Compound, Symmetry, System, lab value, Method, Remark, Result
tetragonal Hf₃Ge₂, "P4/mbm, tetragonal", -, -, PBEsol with spin–orbit coupling, -, phonon energy below which half of the resistivity at 77 K lies 12 meV
trigonal La₄P₂Cl₃, "P-3m1, trigonal", -, -, linear response in r2SCAN, -, electron-phonon coupling λ 0.49
tetragonal Ag₂Bi₂O₂SeS, "P4mm, tetragonal", -, -, HSE06 with spin–orbit coupling, -, undoped carriers of each sign (600 K) 5.3e+15 per cm³; undoped carriers of each sign (900 K) 2.4e+17 per cm³
cubic PdAs₂ (palladium diarsenide), "Pa-3, cubic", -, volume = 17.87 Å³/atom (diffraction), r2SCAN, -, volume 18.3 Å³ per atom
cubic SrCaZnSn, "F-43m, cubic", -, -, r2SCAN, -, states at the Fermi level per eV per atom of its element (Sr 4d) 0.078; states at the Fermi level per eV per atom of its element (Ca 3d) 0.060; states at the Fermi level per eV per atom of its element (Zn 3d) 0.00; states at the Fermi level per eV per atom of its element (Sn 5s) 0.002; states at the Fermi level per eV per atom of its element (Sn 5p) 0.041
1:2 ordered perovskite barium magnesium tantalate, -, -, "a = 5.774, c = 7.095 Å (hexagonal perovskite, ceramic, 298 K)", PBE+D3, -, lattice constant a 5.782 Å; lattice constant c 7.106 Å
monoclinic K₂PdRh₂O₆, "C2/m, monoclinic", -, -, r2SCAN, -, energy above hull 0.0 meV/atom; cohesive energy 4.22 eV/atom; density 5.41 g/cm³
amorphous O₀.₆₆₆₇Si₀.₃₃₃₃, -, "Cu interstitial (Cuᵢ), Δμ_Cu = 0 (fcc Cu), εF = ε_VBM, site-averaged", -, r2SCAN, the same calculation in HSE06 failed its lab check; a learned potential made the glass, formation energy (charge +2) -0.83 eV; formation energy (charge +1) -0.93 eV; formation energy (charge 0) 3.60 eV; formation energy (charge -1) 8.27 eV